Crystal & Space group & Case & expt. & Theory & Remark & Result \\
\hline
olivine lithium zinc bromide & - & - & - & DFT-r2SCAN & - & b-axis electron effective mass 0.40 m₀; electron effective mass along c 0.47 m₀; conduction-band effective mass along a 0.53 m₀ \\
RbCuHfSe$_3$ & P2$_1$/m, monoclinic & - & RbCuHfSe3 (Cmcm): band gap = 1.2 eV (powder, diffuse reflectance) & r2SCAN+rVV10 & - & calculated minimum vertical gap between the valence and conduction bands 0.57 eV; calculated electronic band gap E$_g$ with SOC included 0.52 eV \\
ZrAg$_4$Zn$_5$ & P4/mmm, tetragonal & - & - & DFT-r2SCAN & - & reflectance dip wavelength 460 nm; reflectance at the dip 49 % \\
C–H glass (86 at.% C and 14 at.% H, 2.165 g/cc) & - & - & - & r2SCAN+rVV10 & a learned potential made the glass & E 232.958 GPa; average coordination number 3.141; average nearest-neighbor bond length 1.438 Å; energy of formation from the elements 0.422 eV per atom; scalar pressure 3.112 GPa \\
NbPd$_{12}$Zn$_3$ & P4/mmm, tetragonal & - & - & DFT-r2SCAN & - & 4d-projected electron count per Nb site in the occupied bands 3.9; barycentre of the filled part of the Nb 4d band referenced to the Fermi energy -3.25 eV; 4d-projected electron count per Pd site in the occupied bands 9.4; barycentre of the filled part of the Pd 4d band referenced to the Fermi energy -2.76 eV; 3d-projected electron count per Zn site in the occupied bands 10; barycentre of the filled part of the Zn 3d band referenced to the Fermi energy -6.92 eV \\
Ag3PSe4 & Pmn21 & - & - & PET-MAD-S 1.6 (machine-learned potential) & - & lowest optical-branch frequency at the BZ center (negative for an imaginary mode) 23.47 1/cm \\
K$_2$CuNbS$_4$ & Fddd, orthorhombic & - & - & AM05 & - & calculated VBM–CBM gap 1.99 eV \\
Cu$_5$Au$_2$Ga & I4/mmm, tetragonal & - & - & DFT-r2SCAN & - & worst-axis resistivity scaling figure of merit ρ$_0$ × λ 9.37 ×10⁻¹⁶ Ω m² \\
CaAg$_2$SiSe$_4$ & I222, orthorhombic & Li substituting for Ca (Li$_\text{Ca}$), defect formation energy minimized over growth conditions & - & r2SCAN+rVV10 with HSE06 band edges & Its formation energy is below zero at every Fermi level, so either the crystal takes up this defect in bulk, or a competing phase that would limit it isn't listed & formation energy (E$_F$ = E$_g$/2) -0.96 eV \\
Ba$_2$HgF$_8$ & Immm, orthorhombic & - & - & DFT-r2SCAN & - & net μ$_{spin}$ (SOC) 0.49 μB per formula unit \\
Ni$_7$Si & Fm$\bar{3}$m, cubic & - & - & DFT-r2SCAN & - & net magnetization 0.51 T; Fermi-level spin polarization -64 % \\
HfZrRuTe & P4/nmm, tetragonal & - & - & DFT-HSE06 & - & calculated VBM–CBM gap 0.00 eV \\
BaCaMgTe$_3$ & Cmcm, orthorhombic & -3% isotropic strain within the (100) plane & - & DFT-PBEsol & - & lowest optical-branch frequency at the BZ center (negative for an imaginary mode) 27.47 1/cm \\
Eu$_2$Re$_6$S$_{11}$ & R$\bar{3}$c, rhombohedral & - & - & DFT-r2SCAN & - & centre of gravity of the occupied S 3p states with respect to the top of the valence band -4.41 eV \\
Hf$_6$Co$_2$Ir & Immm, orthorhombic & - & - & DFT-r2SCAN & - & magnetic moment 0.00 μB/atom \\
Rb$_4$Ac$_3$PuO$_8$ & R$\bar{3}$m, rhombohedral & - & - & r2SCAN shifted to the HSE06 gap & - & calculated absorption threshold measured from the band-gap energy 0.32 eV; E$_{onset}$ (direct absorption, α = 10/μm) 5.62 eV; α$_{direct}$ at λ = 589 nm 0.00 per μm; theoretical maximum power conversion efficiency of a 0.5 μm thick solar cell from direct absorption 11.4 % \\
Rb$_2$NbCl$_6$ & Fm$\bar{3}$m, cubic & - & - & r2SCAN+rVV10 & - & Nb NQCC (absolute value) 111 MHz; Nb NQR frequency ν$_{NQR}$ (highest line) 18.4 MHz; zz component of the Cl electric-field-gradient tensor in its principal axis system 6.52 ×10²¹ V/m²; Cl quadrupolar asymmetry parameter η$_Q$ 0.47; Cl NQCC (absolute value) 12.9 MHz; Cl NQR frequency ν$_{NQR}$ (highest line) 6.67 MHz \\
Gd2S3-type yttrium oxide & - & N substituting for O (N$_\text{O}$), 4c site (0.13, 0.25, 0.78), most favorable growth conditions for this defect & - & r2SCAN with HSE06 band edges & - & defect formation energy at the valence band maximum (q = +3) -1.98 eV; defect formation energy at the valence band maximum (q = +2) -1.26 eV; defect formation energy at the valence band maximum (q = 0) 1.87 eV; defect formation energy at the valence band maximum (q = -1) 3.92 eV \\
Co4PdGa5 & P4/mmm & - & - & DFT-r2SCAN & - & 4p-projected electron count per Ga site in the occupied bands 2.3; barycentre of the filled part of the Ga 4p band referenced to the Fermi energy -4.62 eV \\
ScInCrF$_6$ & C2, monoclinic & - & - & r2SCAN + SOC & - & MAE per unit volume 0.41 MJ/m³; magnetic anisotropy energy (MAE) 0.41 meV per magnetic atom; μ₀H_a 3.5 T; κ (magnetic hardness) 2.46; theoretical maximum energy product 17 kJ/m³; spin-only magnetisation 0.29 T \\
InGa$_2$BAs$_4$(010) surface & Cm, monoclinic & thickness t = 7.8 Å & - & MACE-MPA-0 (machine-learned potential) & - & specific surface energy 0.33 J m-2 \\
SiGe & P3m1 & +4.5% biaxial strain in the (0001) plane, other dimensions held & - & DFT-r2SCAN & - & lowest optical-branch frequency at the BZ center (negative for an imaginary mode) 61.38 1/cm \\
La$_4$RuGe & C2/c, monoclinic & - & - & DFT-r2SCAN & metallic, and in good metals electrons carry most of the heat & Pugh ratio (K/G) 1.85; longitudinal wave velocity 3.01 km/s; transverse acoustic velocity 1.68 km/s; average elastic wave velocity v$_m$ 1.87 km/s; θ$_{Debye}$ 180 K; minimum lattice thermal conductivity κ$_{min}$ 0.37 W/mK \\
AuVO$_3$ & R$\bar{3}$, rhombohedral & - & - & OFR2 & - & direction-averaged hole mass m$_h$ (harmonic mean) 1.655 m₀ \\
MgNbNi6 & P4/mmm & - & - & DFT-r2SCAN & - & Nb NQCC (absolute value) 5.20 MHz; Nb NQR frequency ν$_{NQR}$ (highest line) 0.866 MHz \\
Zr6BP2 & P-62m & - & - & DFT-r2SCAN & - & cell volume per atom 18.0 Å^3/atom \\
BeCdSn$_2$As$_4$ & I$\bar{4}$2m, tetragonal & - & - & HSE06 + SOC & - & intrinsic S$_{aa}$(300 K) -560 uV/K; intrinsic S$_{aa}$(600 K) -351 uV/K; intrinsic S$_{aa}$(900 K) -252 uV/K; S$_c$ (undoped, 300 K) -574 uV/K; S$_c$ (undoped, 600 K) -299 uV/K; S$_c$ (undoped, 900 K) -189 uV/K \\
LaPtAl4Ge2 & R-3m & - & - & DFT-PBEsol & - & formation energy -0.69 eV per atom \\
HfCu$_4$Si$_2$ & P4$_2$/mnm, tetragonal & - & - & DFT-r2SCAN & - & elastic constant C$_{11}$ 224 GPa; elastic constant C$_{12}$ 135 GPa; elastic constant C$_{13}$ 122 GPa; elastic constant C$_{33}$ 255 GPa; elastic constant C$_{44}$ 85.8 GPa; elastic constant C$_{66}$ 86.3 GPa \\
Mg$_3$Pt$_2$AuGa$_3$ & P$\bar{6}$2m, hexagonal & - & - & DFT-r2SCAN & - & zz component of the Mg electric-field-gradient tensor in its principal axis system -0.86 ×10²¹ V/m²; Mg quadrupolar asymmetry parameter η$_Q$ 0.51; Mg NQCC (absolute value) 4.15 MHz; Mg NQR frequency ν$_{NQR}$ (highest line) 1.19 MHz; zz component of the Ga electric-field-gradient tensor in its principal axis system 6.98 ×10²¹ V/m²; Ga quadrupolar asymmetry parameter η$_Q$ 0.28 \\
LaZr$_2$Ir$_2$ & I4/mmm, tetragonal & - & - & MS2 & - & formation energy -0.69 eV per atom \\
barium sulfide (BaS) & Pm$\bar{3}$m, cubic & (211) face, BaS-terminated, with BaS beneath & - & r2SCAN+rVV10 & - & outward relaxation of surface S atoms relative to the slab center -0.01 Å; outward relaxation of surface Ba atoms relative to the slab center -0.17 Å \\